crystal & space group & case & functional & remark & result & experiment \\
\hline
defect chalcopyrite cadmium aluminum selenide & #82 & biaxially strained by +0.8% in the (001) plane & LDA & - & volume 24.7 Å³/atom & unstrained CdAl2Se4 (I-4): volume 25.20 Å³/atom (diffraction) \\
Au3InBi2 & I4/mmm & - & HSE06 & - & formation energy -0.01 eV/atom & - \\
Zr2PbC & P63/mmc & - & r2SCAN & - & states at the Fermi level 0.41 per eV per atom & - \\
Mn$_{2}$AlC & #160 & - & r2SCAN & - & interband ε2 (3 eV) 15; interband ε2 (5 eV) 14 & - \\
Cu2In2TeS3 & C2 & In on Cu's site & r2SCAN with HSE06 band edges & further charges may be stable & transition level above valence band (+2/0) 0.85 eV; transition level below conduction band (+2/0) 0.19 eV & - \\
RuSb$_{2}$O$_{6}$ & #136 & - & r2SCAN & - & hydrostatic bulk modulus 191 GPa & - \\
Ca$_{2}$Pd$_{5}$Zn$_{2}$Bi & #127 & - & r2SCAN & - & field gradient Vzz (Ca) -1.48 ×10²¹ V/m²; field gradient's asymmetry (Ca) 0.07; quadrupole coupling size (Ca) 1.46 MHz; highest NQR line (Ca) 0.312 MHz; field gradient Vzz (Zn) -6.99 ×10²¹ V/m²; field gradient's asymmetry (Zn) 0.18 & - \\
spinel cadmium chromium sulfide & #227 & - & r2SCAN & - & rms displacement along one axis at 0 K (Cd) 0.040 Å; rms displacement along one axis at 0 K (Cr) 0.041 Å; rms displacement along one axis at 0 K (S) 0.048 Å & - \\
Sr$_{2}$TiIrO$_{6}$ & #12 & 600 K & r2SCAN & - & frequency below which heat is carried (50%) 92 cm-1; frequency below which heat is carried (90%) 286 cm-1 & - \\
Rh2MnAl & Fm-3m & - & r2SCAN & - & mean on site force constant (Rh) 176 N/m; mean on site force constant (Mn) 175 N/m; mean on site force constant (Al) 133 N/m & - \\
CoRuF$_{5}$ & #15 & - & r2SCAN+U shifted to the HSE06 gap & - & refractive index at long wavelengths 1.68; electronic permittivity 2.84; refractive index at 589 nm 1.72; birefringence at long wavelengths 0.054; birefringence at 589 nm 0.057; onset of direct absorption at 1 per μm 2.70 eV & - \\
Nb$_{3}$IrPt$_{2}$ & #123 & - & r2SCAN & - & bulk modulus 256 GPa & - \\
Sr$_{2}$NiRhO$_{6}$ & #14 & - & r2SCAN+U & - & formation energy -1.91 eV/atom & - \\
CoPt3 & Pm-3m & +1.5% uniaxial strain along [110] & r2SCAN & - & density 18.32 g/cm³; mean distance to the nearest neighbour 2.733 Å; shortest distance from Co to its first shell of neighbours 2.733 Å; longest distance from Co to its first shell of neighbours 2.779 Å; mean transverse strain -0.224 % & - \\
CdSiAsP & #24 & As antisite on the P site, under the most favorable growth conditions for the defect & r2SCAN with HSE06 band edges & - & formation energy with Fermi level in mid gap 0.03 eV & - \\
alpha-molybdenum disilicide & - & - & revTPSS & - & elastic constant C33 538 GPa; elastic constant C44 212 GPa; elastic constant C66 210 GPa & C33 514 GPa (C11b, single crystal, 0 K values), C44 204.2 GPa, C66 193.6 GPa \\
Cu$_{2}$MgO$_{4}$ & #88 & 300 K & r2SCAN & - & cubic forces at classical thermal displacements percent of harmonic 14; four phonon percent of heat carrying phonons scattering 13; tunnelling percent of conductivity 7 & - \\
Bi$_{2}$W$_{2}$O$_{9}$ & #60 & Pb on the Bi site & r2SCAN with HSE06 band edges & - & zero phonon line (electron capture at charge 0) 2.56 eV; relaxation energy (electron capture at charge 0) 0.88 eV; mean phonon energy (electron capture at charge 0) 61 meV; lower bound on the Huang Rhys factor (electron capture at charge 0) 14.5; classical barrier to nonradiative capture (electron capture at charge 0) 0.81 eV; emission peak if radiative (electron capture at charge 0) 1.68 eV & - \\
LaYSb2O8 & I-4 & - & r2SCAN & - & distance to the next valence band 0.00 eV & - \\
CaCoRuO$_{6}$ & #149 & - & PBEsol+U & signs depend on the cell's orientation & piezoelectric stress coefficient (e14) -0.25 C/m²; piezoelectric stress coefficient (e22) -0.51 C/m² & - \\
CdMg2Zn2STe4 & Cm & - & r2SCAN & - & volume 29.7 Å³/atom & - \\
Ni$_{2}$AgPt$_{4}$ & #44 & - & PET-OMat-S (machine-learned potential) & - & shear modulus (Hill average) 57.39 GPa; Young's modulus (Hill average) 156.1 GPa; Poisson's ratio (Hill average) 0.360; longitudinal speed of sound in a polycrystal 4.019 km/s; transverse speed of sound in a polycrystal 1.878 km/s; elastic Debye temperature 257.2 K & - \\
C$_{16}$H$_{15}$ & #2 & - & r2SCAN+rVV10 & - & mean Bader basin volume (C) 9.8 Å³; mean Bader basin volume (H) 7.2 Å³ & - \\
ordered Mg$_{0.5}$Hg$_{0.5}$O & #166 & uniaxially strained by +2% along [1$\bar{1}$00] & r2SCAN & - & volume 13.5 Å³/atom & - \\
CoPd$_{6}$Zn & #123 & neutral vacancy on the Zn sublattice, periodic cell with 32 atoms & HSE06 & doubtful & net spin moment of the cell 17.31 μB & - \\
Sc$_{5}$Sb$_{3}$N & #193 & - & r2SCAN & - & hydrostatic bulk modulus 86.6 GPa & - \\
Li$_{5}$NBr$_{2}$ & #71 & - & HSE06 & - & calculated band gap 3.37 eV & - \\
B$_{2}$AlP$_{2}$As & #119 & - & HSE06 & - & calculated band gap 1.35 eV & - \\
CuCrTiSe4 & Imma & - & HSE06 & - & calculated band gap 0.00 eV & - \\
Fm-3m CaO(100) on P2/c MgWO4(010) & - & - & r2SCAN+rVV10 with HSE06 band edges & - & valence offset (film less substrate) 1.63 eV; conduction offset (film less substrate) 2.12 eV & - \\
KSbF6 & P42/mcm & electrons & HSE06 + spin-orbit coupling & - & Seebeck coefficient at 600 K (doping 1e+18 per cm³) -563 μV/K; Seebeck coefficient at 600 K (doping 1e+19 per cm³) -366 μV/K; Seebeck coefficient at 600 K (doping 1e+20 per cm³) -180 μV/K; Seebeck coefficient at 600 K (doping 1e+21 per cm³) -49 μV/K & - \\
Ba$_{3}$RhIn & #12 & - & r2SCAN & - & plasma frequency 1.35 eV; rms Fermi velocity 2.42 ×10⁵ m/s; resistivity times mean free path 70.1 ×10⁻¹⁶ Ω m²; lowest plasma frequency 1.19 eV; highest plasma frequency 1.43 eV; resistivity times mean free path along best axis 63.2 ×10⁻¹⁶ Ω m² & - \\